First-principles data

Q: What does DFT-PBE give for SnAuGd in P6₃mc?
A: The ρ is 10.72 g cm⁻³, the formation energy ΔEcp relative to the most competing phases is 17 meV/atom, the cohesive energy (E_coh) is 4.13 eV per atom and the density of states at the Fermi level is 0.20 per eV per atom.

Q: What does DFT-r2SCAN give for Zn2GeO4 in P4122?
A: The ρ is 6.11 g cm⁻³, the formation energy ΔEcp relative to the most competing phases is -29 meV/atom and the cohesive energy (E_coh) is 4.35 eV per atom.
Measurements on Zn2GeO4 (R-3) find a density of 4.823 g/cm³.

Task: estimate the DFT-r2SCAN result for Zn₃KCs₂As₃ in P6₃/mcm.
Answer: ρ 4.53 g cm⁻³, formation energy ΔEcp relative to the most competing phases 20 meV/atom and cohesive energy (E_coh) 2.25 eV per atom

Task: estimate the DFT-r2SCAN result for Au₃Mg in I4/mmm.
Answer: ρ 14.79 g cm⁻³, cohesive energy (E_coh) 3.40 eV per atom and density of states at the Fermi level 0.24 per eV per atom

Task: estimate the DFT-r2SCAN result for Rh₃HfC in Pm3̄m.
Answer: ρ 12.11 g cm⁻³, cohesive energy (E_coh) 6.43 eV per atom and density of states at the Fermi level 1.05 per eV per atom

Q: What does DFT-r2SCAN give for Os₂CaGe₂ in I4/mmm?
A: The ρ is 10.41 g cm⁻³, the formation energy ΔEcp relative to the most competing phases is 55 meV/atom, the cohesive energy (E_coh) is 5.50 eV per atom and the density of states at the Fermi level is 0.51 per eV per atom.

Q: What does DFT-r2SCAN give for Ga₃Cu₄Nb₆ in P2₁2₁2₁?
A: The ρ is 8.70 g cm⁻³, the formation energy ΔEcp relative to the most competing phases is 19 meV/atom and the density of states at the Fermi level is 0.58 per eV per atom.

Q: What does r2SCAN+U give for Fe₄SiO₉PF in P2/m?
A: The ρ is 3.71 g cm⁻³ and the formation energy ΔEcp relative to the most competing phases is 42 meV/atom.

Q: What does PBE+D3(BJ) give for W₃NbS₂Se₆ in Pm?
A: The ρ is 8.427 g cm⁻³, the average nearest-neighbor distance is 2.499 angstrom, the a-axis lattice constant is 5.682 angstrom, the unit cell dimension b is 3.280 angstrom, the lattice parameter c is 12.50 angstrom and the lattice angle β of the conventional cell is 90.01 °.

Q: What does DFT-r2SCAN give for Os6B6H in P31m (no spin)?
A: The ρ is 15.81 g cm⁻³, the cohesive energy (E_coh) is 6.92 eV per atom and the density of states at the Fermi level is 0.21 per eV per atom.

Task: estimate the DFT-PBEsol result for Co8VS8 in Fm-3m.
Answer: ρ 5.50 g cm⁻³ and density of states at the Fermi level 0.61 per eV per atom

Task: estimate the DFT-PBE result for Tl₂Pt in I4/mcm.
Answer: ρ 14.28 g cm⁻³, formation energy ΔEcp relative to the most competing phases 13 meV/atom, cohesive energy (E_coh) 3.24 eV per atom and density of states at the Fermi level 0.38 per eV per atom

Q: What does DFT-PBE give for CaMgPH in P4/nmm?
A: The ρ is 2.28 g cm⁻³, the formation energy ΔEcp relative to the most competing phases is 63 meV/atom and the cohesive energy (E_coh) is 3.05 eV per atom.

Task: estimate the r2SCAN+rVV10 result for FeMnK₃S₄ in P2₁2₁2₁.
Answer: ρ 2.65 g cm⁻³, formation energy ΔEcp relative to the most competing phases -43 meV/atom and cohesive energy (E_coh) 3.86 eV per atom

Q: What does DFT-r2SCAN give for Os₂CaO₆ in R32?
A: The ρ is 7.91 g cm⁻³, the formation energy ΔEcp relative to the most competing phases is 66 meV/atom and the cohesive energy (E_coh) is 5.52 eV per atom.

Q: What does DFT-r2SCAN give for DyLiS₂ in R3̄m?
A: The ρ is 4.73 g cm⁻³ and the formation energy ΔEcp relative to the most competing phases is 29 meV/atom.

Task: estimate the DFT-r2SCAN result for GdAsP4 in P21/m.
Answer: ρ 4.60 g cm⁻³, formation energy ΔEcp relative to the most competing phases 12 meV/atom and cohesive energy (E_coh) 4.02 eV per atom

Task: estimate the r2SCAN+rVV10 result for RbTe9 in C2 (no spin).
Answer: ρ 5.24 g cm⁻³, cohesive energy (E_coh) 2.44 eV per atom and density of states at the Fermi level 0.23 per eV per atom

Q: What does DFT-r2SCAN give for PdMgLiSi in F4̄3m?
A: The ρ is 4.82 g cm⁻³, the cohesive energy (E_coh) is 3.46 eV per atom and the density of states at the Fermi level is 0.288 per eV per atom.

Q: What does DFT-r2SCAN give for YCsSe₂ in P6₃/mmc?
A: The ρ is 4.85 g cm⁻³, the formation energy ΔEcp relative to the most competing phases is -81 meV/atom and the cohesive energy (E_coh) is 4.50 eV per atom.

Task: estimate the DFT-r2SCAN result for PaBO4 in I41/amd.
Answer: ρ 7.73 g cm⁻³ and cohesive energy (E_coh) 7.28 eV per atom

Task: estimate the DFT-PBEsol result for InScN2 in R3m.
Answer: ρ 5.256 g cm⁻³, average nearest-neighbor distance 2.105 angstrom, a-axis lattice constant 3.489 angstrom, lattice parameter c 16.88 angstrom and avg. NN distance at the Sc site (4 neighbors) 2.099 angstrom

Q: What does DFT-PBEsol give for delafossite AgInO2 in R-3m?
A: The ρ is 7.241 g cm⁻³, the average nearest-neighbor distance is 2.091 angstrom, the a-axis lattice constant is 3.279 angstrom, the lattice parameter c is 18.82 angstrom and the avg. NN distance at the Ag site (2 neighbors) is 2.062 angstrom.
In the lab, it shows a = 3.276, c = 18.875 Å (3-layer polytype, powder X-ray diffraction).

Task: estimate the DFT-PBE result for Bi₂Rb₃Br₉ in P3̄m1.
Answer: ρ 4.06 g cm⁻³ and cohesive energy (E_coh) 2.63 eV per atom
Experiment gives Bi2Rb3Br9 (phase not stated) a density of 4.51 g/cm³ (single crystal).

Task: estimate the DFT-r2SCAN result for FeKF₄ in Cmc2₁.
Answer: ρ 3.20 g cm⁻³, formation energy ΔEcp relative to the most competing phases 14 meV/atom and cohesive energy (E_coh) 4.32 eV per atom

Task: estimate the DFT-PBE result for AlLi₃F₆ in R3.
Answer: ρ 2.75 g cm⁻³, formation energy ΔEcp relative to the most competing phases 12 meV/atom and cohesive energy (E_coh) 4.73 eV per atom

Task: estimate the DFT-r2SCAN result for GdRb₅O₄ in Pmmn.
Answer: ρ 4.24 g cm⁻³, formation energy ΔEcp relative to the most competing phases 2 meV/atom and cohesive energy (E_coh) 3.69 eV per atom

Q: What does DFT-r2SCAN give for TaTlO₃ in R3m?
A: The ρ is 10.70 g cm⁻³, the formation energy ΔEcp relative to the most competing phases is 92 meV/atom and the cohesive energy (E_coh) is 6.10 eV per atom.

Q: What does DFT-r2SCAN give for Pt₂CeB₂ in Fddd?
A: The ρ is 11.63 g cm⁻³, the formation energy ΔEcp relative to the most competing phases is 193 meV/atom, the cohesive energy (E_coh) is 6.22 eV per atom and the density of states at the Fermi level is 0.51 per eV per atom.

Q: What does DFT-PBE give for Rh₂P in Fm3̄m?
A: The ρ is 9.23 g cm⁻³, the formation energy ΔEcp relative to the most competing phases is -190 meV/atom, the cohesive energy (E_coh) is 5.75 eV per atom and the density of states at the Fermi level is 0.33 per eV per atom.
Experimentally, it has a density of 9.13 g/cm³ (cubic).

Task: estimate the DFT-r2SCAN result for Heusler Ru2TiSn in Fm-3m.
Answer: ρ 10.02 g cm⁻³ and cohesive energy (E_coh) 5.78 eV per atom

Task: estimate the DFT-r2SCAN result for Bi₂Hg₂Cs in I4/mmm.
Answer: ρ 8.76 g cm⁻³, formation energy ΔEcp relative to the most competing phases 38 meV/atom, cohesive energy (E_coh) 1.46 eV per atom and density of states at the Fermi level 0.39 per eV per atom